## rock-salt TiN [Fm-3m], -1.2% uniaxial strain along [110]
DFT (r2SCAN) results
remark: without LO-TO splitting
highest optical phonon frequency at Γ: 538 cm^-1

## BaAu2S2 [I41/amd]
r2SCAN+rVV10 results
net magnetization: 0.00 μB per atom

## Ca3Mg2Sb2Te2 [C2/c, No. 15]
DFT (r2SCAN) results
formation energy per atom: -1.22 eV/atom

## LuNiCd7 [Cmcm, No. 63]
a learned potential, at 300 K with vibrations, on a structure that the potential relaxed and DFT didn't results
vibrationally corrected equilibrium volume at 300 K (machine learning interatomic potential): 20.30 Å^3/atom

## Cu3Au-type Pt3Sn
PET-OMAD-S (machine-learned potential) results
speed of sound (longitudinal, polycrystalline): 3.967 km/s
S-wave velocity of the polycrystalline material: 1.831 km/s
Debye temperature (elastic): 243.5 K

## Sc3Pt2Sn3 [P63/mcm, No. 193]
DFT (r2SCAN) results
net magnetization: 0.00 μB per atom

## In2GaTe2Se [P3m1, No. 156], Ge-on-Ga substitution (Ge_Ga), 1 of 4 replaced
DFT (PBEsol) results
density of states within about 0.4 eV of the Fermi energy: 0.407 states/eV per atom

## ordered Ta0.5Nb0.5Mo [Fm-3m, No. 225]
MACE-MPA-0 (machine-learned potential) results
volume per atom: 16.9 Å^3/atom

## VAu4 [I4/m, No. 87]
DFT (PBE) results
maximum atomic magnetic moment μ_max: 2.19 μB
magnetization: 0.00 T
absolute DOS spin polarization at EF: 0.0 %
lowest energy among non-FM spin configurations, referenced to FM: -84 meV per magnetic atom
experiment: ordered moment = 1 μB (for V, pulsed-field magnetization), saturation moment per atom = 0.2 μB (0 K, approximate value, ordered alloy)

## Mo2RhCu [P4mm, No. 99]
PET-OMat-S (machine-learned potential) results
remark: without LO-TO splitting
highest optical phonon frequency at Γ: 224 cm^-1

## CsBrF6 [R-3, No. 148]
G₀W₀@r2SCAN (with r2SCAN's spin-orbit coupling added) results
calculated min. direct gap (G0W0, incl. SOC): 7.16 eV
calculated energy of the minimum direct gap above Eg in G₀W₀ with SO coupling: 0.00 eV

## Sm2O2Te [I4/mmm, No. 139], temperature: 300
DFT (PBEsol) results
lattice thermal conductivity along the most conductive direction at 300 K from the Boltzmann transport equation with PBEsol: 7.85 W/(m K)
directionally averaged isotopically pure lattice thermal conductivity κ_lat at 300 K from the Boltzmann transport equation with the PBEsol functional: 6.26 W/(m K)
relative contribution of four-phonon processes to the scattering of heat-carrying modes at 300 K, from the Boltzmann transport equation with the PBEsol functional: 14 %
PBEsol BTE phonon MFP at 50% thermal conductivity accumulation at 300 K: 11.2 nm

## Li2CuPb [F-43m, No. 216], in the unit cell of Li2CuSn
DFT (LDA) results
C44: 62.49 GPa
polycrystalline Poisson's ratio ν (Hill average): 0.300
speed of sound (longitudinal, polycrystalline): 4.027 km/s
S-wave velocity of the polycrystalline material: 2.151 km/s
Debye temperature (elastic): 293.2 K

## antiperovskite Sc3InC
DFT (PBEsol) results
density ρ: 4.750 g/cm^3
average nearest-neighbor distance: 2.440 angstrom
unit cell dimension a: 4.506 angstrom
average Sc-site bond length (2 nearest neighbors): 2.253 angstrom
experiment: a = 4.54 Å (powder)

## pyrite-type OsTe2
PET-OMAD-S (machine-learned potential) results
speed of sound (longitudinal, polycrystalline): 4.641 km/s
S-wave velocity of the polycrystalline material: 2.700 km/s
Debye temperature (elastic): 318.2 K

## PbCd(SeO4)2 [P321, No. 150]
DFT (r2SCAN) results
formation energy per atom: -0.97 eV/atom

## BaAuF [P21/m]
DFT (PBE) results
calculated smallest direct band-gap energy Eg,dir: 1.01 eV

## ordered GaPSe0.75S3.25 [P1, No. 1]
r2SCAN+rVV10 results
calculated band gap: 2.25 eV

## Gd2SnI2 [P-3m1, No. 164]
r2SCAN+rVV10 results
energy per unit area required to peel a layer from the bulk: 12.6 meV/Å^2
exfoliation energy without dispersion correction: 1.9 meV/Å^2

## Ag3Cu3Mn2O10 [C2/m, No. 12]
r2SCAN+U results
density ρ: 5.79 g/cm^3
formation energy ΔEcp relative to the most competing phases: 19 meV atom⁻¹

## MgGa2Te4 [I-4]
DFT (r2SCAN) results
ε_inf: 7.74

## ThMn2Si2 [I4/mmm]
DFT (r2SCAN) results
current spin polarization: 0.0 %
lowest plasma frequency ωp along any direction: 2.07 eV
maximum plasma frequency over all directions: 2.87 eV
resistivity–mean free path product: 30.3 10⁻¹⁶ Ω m²
resistivity × electron MFP, best axis: 21.4 10⁻¹⁶ Ω m²
resistivity scaling figure of merit ρ0 × λ (worst axis): 38.1 10⁻¹⁶ Ω m²

## ordered Na0.5Li0.5MgAs [P4/nmm, No. 129]
r2SCAN+rVV10 results
density ρ: 2.98 g/cm^3
cohesive energy Ec: 2.91 eV/atom

## HfNiGe [F-43m, No. 216]
DFT (PBE) results
frequency of the lowest Γ-point optical mode (negative values denote imaginary frequencies): 190.7 cm^-1

## MnSi [Pm-3m, No. 221], nonmagnetic calculation
DFT (r2SCAN) results
volume per atom: 10.6 Å^3/atom
experiment: MnSi (P213): volume = 11.82 Å³/atom (diffraction)

## BaCrSi2O6 [I4/mmm, No. 139]
r2SCAN+U results
maximum atomic magnetic moment μ_max: 2.88 μB
magnetization: 0.00 T
lowest energy among non-FM spin configurations, referenced to FM: -186.9 meV per magnetic atom

## HfNbC2 [P4/mmm, No. 123]
DFT (PBE) results
Debye temperature (elastic): 628.9 K

## RbTlBr3 [P21/c, No. 14]
r2SCAN+rVV10 results
volume per atom: 37.6 Å^3/atom

## ordered Rb0.5Na0.5InTe2 [P4/nbm, No. 125]
DFT (r2SCAN) results
net magnetization: 0.00 μB per atom

## Ba2BeO3 [Cmcm, No. 63]
hybrid DFT (HSE06) results
calculated smallest direct band-gap energy Eg,dir: 4.27 eV

## TiTa7 [I4/mmm, No. 139]
DFT (r2SCAN) results
maximum atomic magnetic moment μ_max: 0.63 μB
magnetization: 0.00 T
absolute DOS spin polarization at EF: 0.0 %
lowest energy among non-FM spin configurations, referenced to FM: -3 meV per magnetic atom

## KSnBr3 [R3c, No. 161]
DFT (r2SCAN) results
ε_inf: 4.12